crystal	space group	case	theory	result	experiment
alpha-Sn	-	biaxially strained by -3% in the (001) plane	DFT-PBEsol	lowest zone-center optical phonon frequency (negative if imaginary) 189.1 1/cm	-
Ga2AlAs3	I-4m2	fixed Ga2AlP3 cell	PET-OMat-S (machine-learned potential)	lowest zone-center optical phonon frequency (negative if imaginary) 54.96 1/cm	-
TiTaNb2C4	P4/mmm	-	MACE-MPA-0 (machine-learned potential)	lowest zone-center optical phonon frequency (negative if imaginary) 143.6 1/cm	-
TiWRhCu	P4mm	-	DFT-PBEsol	lowest zone-center optical phonon frequency (negative if imaginary) 162.7 1/cm	-
TiNiGe half-Heusler	-	-	DFT-PBE	lowest zone-center optical phonon frequency (negative if imaginary) 235.0 1/cm	-
AlBAs2	P-6m2	-	PBE+D3(BJ)	lowest zone-center optical phonon frequency (negative if imaginary) -198.2 1/cm	-
hexagonal HfB2	-	-	PET-MAD-S 1.6 (machine-learned potential)	lowest zone-center optical phonon frequency (negative if imaginary) 424.9 1/cm	-
Pb2SSe	R-3m	-	PET-MAD-S 1.6 (machine-learned potential)	lowest zone-center optical phonon frequency (negative if imaginary) 45.75 1/cm	-
InB2P3	I-4m2	-	PET-OMAD-S (machine-learned potential)	lowest zone-center optical phonon frequency (negative if imaginary) 97.74 1/cm	-
AlB2-type ScB2	P6/mmm	at 3 GPa	DFT-r2SCAN	lowest zone-center optical phonon frequency (negative if imaginary) 427.7 1/cm; phonon-induced electrical resistivity parallel to the basal plane at 300 K 8.022 μΩ·cm; c-axis electron-phonon resistivity at 300 K 8.982 μΩ·cm; dimensionless electron–phonon coupling λel-ph 0.314; mean free path of electrons at 300 K 14.04 nm	ScB2 (P6/mmm) at ambient pressure: resistivity = 55 μΩ cm (293 K, approximate, read from a figure), resistivity = 15 μΩ cm (295 K)
Al4AsSb3	P-4m2	-	DFT-PBEsol	lowest zone-center optical phonon frequency (negative if imaginary) 55.34 1/cm	-
D022 TiAl3	-	ε_[001] = +0.8%, uniaxial	DFT-PBEsol	lowest zone-center optical phonon frequency (negative if imaginary) 199.0 1/cm; phonon-induced electrical resistivity parallel to the basal plane at 300 K 9.448 μΩ·cm; c-axis electron-phonon resistivity at 300 K 10.48 μΩ·cm; dimensionless electron–phonon coupling λel-ph 0.159; mean free path of electrons at 300 K 15.73 nm	TiAl3 (I4/mmm): resistivity = 20 μΩ cm (film, approximate value)
NiSi2	Fm-3m	+3% shear strain between [001] and [110]	GFN1-xTB (tight binding)	lowest zone-center optical phonon frequency (negative if imaginary) 166.7 1/cm	-
InBP2	R3m	-	DFT-PBE	lowest zone-center optical phonon frequency (negative if imaginary) 90.37 1/cm	-
rock-salt TaC	-	biaxially strained by -0.8% in the (001) plane	DFT (LDA)	lowest zone-center optical phonon frequency (negative if imaginary) 552.0 1/cm	-
WMoNSi	Pmm2	-	DFT-PBEsol	lowest zone-center optical phonon frequency (negative if imaginary) 130.2 1/cm	-